Calculated properties

| compound | symmetry | system | functional | remark | conduction-band effective mass [m_e] | expt. |
|---|---|---|---|---|---|---|
| CaH6MgSr | P3m1 | 1:1 superlattice | LMBJ | - | 0.60 | - |
| Ca2Ga2O5 | Ima2 | (001) biaxial strain, ε = -2% | r²SCAN | - | 0.34 | - |
| O8SiSn3 | I-42m | - | HSE06 | - | 0.24 | - |
| C3H6F3O3SSe2 | P-1 | - | r2SCAN+rVV10 | - | 0.91 | - |
| AlF6Pu | Fm-3m | - | r²SCAN | - | 42.00 | - |
| copper indium selenide | I-42m | - | r2SCAN+rVV10 | - | 0.27 | CuInSe2 (chalcopyrite, I-42d): electron mass = 0.09 m_e |
| Ba6BiP3 | P21/m | - | r2SCAN+rVV10 | - | 0.70 | - |
| CaOF | C2/m | - | AM05 | - | 1.47 | - |
| Ca6S6Se2Sn | Fm-3m | - | r²SCAN | - | 0.38 | - |
| C16H16N6O8 | C2 | - | r2SCAN+rVV10 | - | 2.00 | - |
| KLuMnS3 | Cmcm | - | r²SCAN | - | 3.30 | - |
| barium monosulfide | P63/mmc | - | r2SCAN+rVV10 | - | 0.59 | - |
| GdOSi | R-3m | - | r²SCAN | doubtful | 0.34 | - |
| C13H15ClO7 | P1 | - | r2SCAN+rVV10 | - | 3.10 | - |
| CH3Br | P21/c | - | HSE06+D3(BJ) | - | 1.31 | - |
| BiMn2O6Sc | R3 | - | r2SCAN+U | - | 1.50 | - |
| tetraindium tritelluride | Pnnm | - | r2SCAN+rVV10 | - | 0.19 | - |
| BaLa2O4 | Fd-3m | - | r²SCAN | - | 0.55 | - |
| Cs2CeIn2As4 | C2/m | - | r2SCAN+rVV10 | - | 29.00 | - |
| CuKS | Pnma | - | r2SCAN+rVV10 | - | 0.52 | - |
| O12RuTl2W3 | C2/m | - | r²SCAN | - | 2.30 | - |
| K3NbS2Te2 | Fmm2 | - | r2SCAN+rVV10 | - | 1.20 | - |
| indium(II) sulfide | Pnnm | - | HSE06 | - | 0.46 | electron mass = 0.4 m_e (orthorhombic) |
| MgCdSi2As4 | I-4 | - | M11-L | - | 0.17 | - |
| Na2Am(CO3)(PO4) | P21/m | - | r²SCAN | - | 14.00 | - |
| OsPtSb2Zr2 | I-42d | - | r²SCAN | - | 1.30 | - |
| Lu2SSe2 | Immm | uniaxial [001] strain of +2%, laterally clamped | AM05 | - | 0.36 | - |
| CsLiMgS2 | C2/m | - | r2SCAN+rVV10 | - | 0.42 | - |
| Po2SeSr3 | P-3m1 | - | r2SCAN+rVV10 | - | 0.37 | - |
| STe2Zn3 | P3m1 | [1-100] axis strained uniaxially by +0.5% | GGA-PBEsol | doubtful: the gap is so narrow that the bands may be inverted | 0.11 | - |
| alpha-cristobalite germanium(IV) oxide | - | - | M11-L | - | 0.47 | - |
| C6H4N2Se | P21/c | - | rVV10 | - | 2.85 | - |